According to PBEsol+DMFT, LiCo2SbSe4 in I-42m (-1.5% biaxial strain in the (001) plane) has a theoretical bandgap of 0.00 eV.

At the DFT-HSE06 level, GdCuO2 in P63/mmc shows a theoretical bandgap of 3.85 eV.

Measurements on unstrained MgTe (F-43m) find a band gap of 3.5 eV (quoted in the Experimental column of Table 1). At the HISS+SOC level, NiAs-type magnesium telluride ((112̄0) in-plane biaxial strain of -3%) shows a theoretical bandgap of 1.47 eV.

At the DFT-HSE06 level, monoclinic Cs₂F₁₂SrV₃ in C2/m, No. 12 shows a theoretical bandgap of 1.03 eV.

According to DFT-HSE06, Rb2Cu2CrS4 in P42/mcm has a theoretical bandgap of 1.19 eV.

According to PBE0, phenacite-type germanium nitride has a theoretical bandgap of 4.48 eV.

At the DFT-HSE06 level, orthorhombic Ba₂Cu₄ErO₈ in Cmmm, No. 65 (remark: 4f levels left out) shows a theoretical bandgap of 0.00 eV.

At the DFT-HSE06 level, monoclinic AgCl₈H₂Pt in C2/m, No. 12 shows a theoretical bandgap of 1.13 eV.

At the DFT-HSE06 level, monoclinic Pd₃Sn₂Te₂ in P2₁/c, No. 14 shows a theoretical bandgap of 0.00 eV.

According to GW (G0W0 from r2SCAN), ScCrO3 in Pnma has a theoretical bandgap of 3.56 eV.

Measurements on SnV3 (Pm-3n) find a band gap of 0 eV (A15, a metal, no gap). According to r2SCANh, A15 SnV₃ has a theoretical bandgap of 0.20 eV.

According to HSEsol+SOC, tetragonal InZn₃ in I4/mmm, No. 139 (in the Pd₃In lattice) has a theoretical bandgap of 0.00 eV.

At the DFT-HSE06 level, Cs2Mn3ScF12 in R-3m shows a theoretical bandgap of 0.00 eV.

At the M06-SX level, hexagonal ScTi₅ in P6̄2m, No. 189 (in the ScHf₅ lattice) shows a theoretical bandgap of 0.00 eV.

At the HSE06+D3 level, triclinic C₆H₈N₁₀O₁₀ in P1̄, No. 2 shows a theoretical bandgap of 3.55 eV.

At the DFT-HSE06 level, tetragonal CuPtW in P4/nmm, No. 129 ((110) in-plane biaxial strain of -1%) shows a theoretical bandgap of 0.00 eV.

According to GW (G0W0 from r2SCAN), Hf3SnO8 in P2 has a theoretical bandgap of 6.05 eV.

According to HSE06+D3, orthorhombic C₆H₁₀N₂O₄ in Ibam, No. 72 (under 8 GPa) has a theoretical bandgap of 2.20 eV.

At the DFT-HSE06 level, monoclinic KLa₂NbO₆ in C2/m, No. 12 shows a theoretical bandgap of 5.27 eV.

At the DFT-HSE06 level, Li2Mg3MnO6 in C2/m shows a theoretical bandgap of 3.28 eV.

At the HSE06+D3 level, monoclinic Br₂CdI₂Pb in C2/m, No. 12 (shear strain of +3.38% between the [010] and [001] directions) shows a theoretical bandgap of 3.38 eV.

At the DFT-HSE06 level, a (101̄0)-oriented hexagonal AlHfPt surface in P6̄2m, No. 189 (18.4 Å thick) shows a theoretical bandgap of 0.00 eV.

At the DFT-r2SCAN level, orthorhombic Ge₂LaRu in Pnma, No. 62 shows a theoretical bandgap of 0.00 eV.

At the DFT-HSE06 level, triclinic C₁₈H₄₂O₂OsP₂ in P1̄, No. 2 shows a theoretical bandgap of 3.64 eV.

At the r2SCAN+rVV10 level, orthorhombic Cl₅K₄Tl in Immm, No. 71 shows a theoretical bandgap of 4.27 eV.

At the N12-SX level, CsNa2RhCl6 in R-3 (at 6 GPa) shows a theoretical bandgap of 3.82 eV.

At the DFT-r2SCAN level, trigonal Ir₃Mo₄Ni₃ in P3m1, No. 156 shows a theoretical bandgap of 0.00 eV.

According to r2SCAN+SOC, the (11-20) surface of Sc3GeS2 in P-3m1 (3.7 Å film) has a theoretical bandgap of 0.00 eV.

At the DFT-HSE06 level, MgHf2Zr3N6 in C2/m shows a theoretical bandgap of 0.00 eV.

According to DFT-r2SCAN, tetragonal FeNbPt₆ in P4/mmm, No. 123 has a theoretical bandgap of 0.00 eV.

According to DFT-HSE06, orthorhombic Ca₄O₃₂TcV₈Zr₃ in Fmm2, No. 42 has a theoretical bandgap of 2.91 eV.

According to DFT-r2SCAN, monoclinic Au₃GaLi in P2₁/m, No. 11 (non-spin-polarized) has a theoretical bandgap of 0.00 eV.